Simulation summary

crystal & space group & system & functional & remark & result & experiment \\
\hline
tin silicide SnSi3 & Imm2, orthorhombic & - & r2SCAN & - & softest optical mode frequency at q = 0 (negative if unstable) 50.78 cm⁻¹ & - \\
intermetallic WMoPt4 & P4/mmm, tetragonal & - & EAM (force field) & - & softest optical mode frequency at q = 0 (negative if unstable) 47.41 cm⁻¹ & - \\
intermetallic IrCu5 & R32, rhombohedral & - & PBEsol & - & softest optical mode frequency at q = 0 (negative if unstable) 101.8 cm⁻¹; e-ph resistivity at 300 K (I ∥ ab) 8.316 μΩ-cm; c-axis resistivity due to electron-phonon scattering at 300 K 12.56 μΩ-cm; electron-phonon coupling constant λ 0.138; mean free path le of conduction electrons at 300 K 14.65 nm & - \\
NbMoS3Se & P3m1 & +1.5% uniaxial strain along [11-20] & r²SCAN+D3(BJ) & - & softest optical mode frequency at q = 0 (negative if unstable) 25.48 cm⁻¹ & - \\
intermetallic Ta3CrRu4 & Im-3m, cubic & cell parameters taken from V3CrRu4 & PBEsol & - & softest optical mode frequency at q = 0 (negative if unstable) 28.04 cm⁻¹ & - \\
B2NP & I-42d, tetragonal & at 3 GPa & PBEsol & - & softest optical mode frequency at q = 0 (negative if unstable) 392.2 cm⁻¹; κl,avg (300 K) 240.9 W m-1 K-1; lattice thermal conductivity perpendicular to the c axis at 300 K 249.4 W m-1 K-1; lattice thermal conductivity κL along c at 300 K 224.0 W m-1 K-1; directionally averaged lattice thermal conductivity at 300 K without isotope scattering 259.8 W m-1 K-1 & - \\
orthorhombic perovskite BTO & - & under +1.12% shear between [100] and [001] & r2SCAN & - & softest optical mode frequency at q = 0 (negative if unstable) 153.0 cm⁻¹; relative permittivity εr (electronic contribution, averaged over directions) 5.250; n∞ (orientational average) 2.291 & unstrained BaTiO3 (orthorhombic, Amm2): refractive index = 2.395 (at 589 nm, least principal value); unstrained BaTiO3 (tetragonal perovskite, P4mm): electronic permittivity = 5.3 (single crystal, ellipsometry) \\
intermetallic PtCu6Zn & P4/mmm, tetragonal & - & PBEsol & - & softest optical mode frequency at q = 0 (negative if unstable) 98.05 cm⁻¹; e-ph resistivity at 300 K (I ∥ ab) 5.144 μΩ-cm; c-axis resistivity due to electron-phonon scattering at 300 K 4.225 μΩ-cm; electron-phonon coupling constant λ 0.150; mean free path le of conduction electrons at 300 K 24.14 nm & - \\
cadmium aluminum selenide Cd2Al2Se5 & P-3m1, trigonal & - & PBEsol+D3(BJ) & - & softest optical mode frequency at q = 0 (negative if unstable) 31.30 cm⁻¹ & - \\
barium strontium chloride Ba2SrCl6 & P-62m, hexagonal & under +1.5% shear between [1-100] and [0001] & r2SCAN & - & softest optical mode frequency at q = 0 (negative if unstable) 54.57 cm⁻¹; relative permittivity εr (electronic contribution, averaged over directions) 3.099; n∞ (orientational average) 1.760 & - \\
magnesium copper lead telluride MgCu2PbTe4 & I-42m, tetragonal & - & PET-OMat-S (machine-learned potential) & - & softest optical mode frequency at q = 0 (negative if unstable) 40.73 cm⁻¹ & - \\
intermetallic MgZn3Zr4Rh4 & I4mm, tetragonal & - & PET-OMat-S (machine-learned potential) & - & softest optical mode frequency at q = 0 (negative if unstable) 69.78 cm⁻¹ & - \\
SO2 (sulphur dioxide) & Aea2, orthorhombic & - & HSE06+D3 & - & softest optical mode frequency at q = 0 (negative if unstable) 50.74 cm⁻¹ & - \\
Cs5AuO2S & P4/mmm, tetragonal & - & MACE-MPA-0 (machine-learned potential) & - & softest optical mode frequency at q = 0 (negative if unstable) 19.45 cm⁻¹ & - \\
intermetallic ZrNi2Cu3 & P6/mmm, hexagonal & - & HSE06 & - & softest optical mode frequency at q = 0 (negative if unstable) 16.62 cm⁻¹ & - \\
cadmium tin sulfide CdSnS2 & P4/mmm, tetragonal & cell parameters taken from CdPbS2 & r2SCAN & - & softest optical mode frequency at q = 0 (negative if unstable) -71.22 cm⁻¹ & - \\
Mg3Sb2 & P-3m1 & +1.5% uniaxial strain along [0001] & r2SCAN & - & softest optical mode frequency at q = 0 (negative if unstable) 76.45 cm⁻¹; κl,avg (300 K) 1.244 W m-1 K-1; lattice thermal conductivity perpendicular to the c axis at 300 K 1.175 W m-1 K-1; directionally averaged lattice thermal conductivity at 300 K without isotope scattering 1.254 W m-1 K-1 & Mg3Sb2 (P-3m1): thermal conductivity = 1.4 W/(m K) (300 K, lattice part, undoped p-type, approximate); unstrained Mg3Sb2 (P-3m1): thermal conductivity = 1.55 W/(m K) (single crystal, in the basal plane, steady state below 300 K) \\
B2 MnPd & Pm-3m & +2% biaxial strain in the (110) plane, other dimensions held & PET-OMat-S (machine-learned potential) & not the ground state & softest optical mode frequency at q = 0 (negative if unstable) 168.1 cm⁻¹ & - \\
molybdenum chromium ruthenium nitride Mo2CrRuN4 & P3m1, trigonal & - & PBEsol & - & softest optical mode frequency at q = 0 (negative if unstable) 63.57 cm⁻¹ & - \\
ZnHg4S2Te3 & R3m, rhombohedral & - & PET-OMat-S (machine-learned potential) & - & softest optical mode frequency at q = 0 (negative if unstable) 17.36 cm⁻¹ & - \\
ZrTa3Si4Te4 & I4mm, tetragonal & - & r²SCAN+D3(BJ) & - & softest optical mode frequency at q = 0 (negative if unstable) 71.99 cm⁻¹ & - \\
GaPO2S2 & P1, triclinic & - & SevenNet-0 (machine-learned potential) & - & softest optical mode frequency at q = 0 (negative if unstable) 93.45 cm⁻¹ & - \\
magnesium scandium hafnium oxide MgSc2HfO6 & R-3, rhombohedral & - & r2SCAN & - & softest optical mode frequency at q = 0 (negative if unstable) 133.9 cm⁻¹; κl,avg (300 K) 9.286 W m-1 K-1; lattice thermal conductivity perpendicular to the c axis at 300 K 11.23 W m-1 K-1; lattice thermal conductivity κL along c at 300 K 5.389 W m-1 K-1; directionally averaged lattice thermal conductivity at 300 K without isotope scattering 9.322 W m-1 K-1 & - \\
barium titanium sulfide Ba3Ti2S6 & I4/mmm, tetragonal & (001) biaxial strain, ε = +1% & PBEsol & - & softest optical mode frequency at q = 0 (negative if unstable) 48.51 cm⁻¹ & - \\
Pb3ZnSeTe3 & Amm2, orthorhombic & - & r2SCAN & - & softest optical mode frequency at q = 0 (negative if unstable) 18.84 cm⁻¹ & - \\
cobalt chromium tin oxide CoCr2SnO6 & R3, rhombohedral & - & SevenNet-0 (machine-learned potential) & - & softest optical mode frequency at q = 0 (negative if unstable) 124.4 cm⁻¹ & - \\
BaAg5 & F-43m & - & HSE06 & - & softest optical mode frequency at q = 0 (negative if unstable) 38.72 cm⁻¹ & - \\
yttrium silver tin sulfide YAgSn2S4 & P2/m, monoclinic & - & r2SCAN & - & softest optical mode frequency at q = 0 (negative if unstable) -50.82 cm⁻¹ & - \\
GeS2 (germanium(IV) sulfide) & P63mc, hexagonal & - & r²SCAN+D3(BJ) & - & softest optical mode frequency at q = 0 (negative if unstable) 29.68 cm⁻¹ & - \\
indium gallium selenide InGaSe2 & C2/m, monoclinic & - & MACE-MPA-0+D3(BJ) (machine-learned potential) & - & softest optical mode frequency at q = 0 (negative if unstable) 18.84 cm⁻¹ & - \\
Sn6STe5 & P-3m1, trigonal & (10-10) biaxial strain, ε = -1.5% & r2SCAN & - & softest optical mode frequency at q = 0 (negative if unstable) -70.70 cm⁻¹ & - \\
L12 VPt3 & - & +2% axial strain along [111] at fixed cross-section & MEAM (force field) & - & softest optical mode frequency at q = 0 (negative if unstable) 116.1 cm⁻¹ & - \\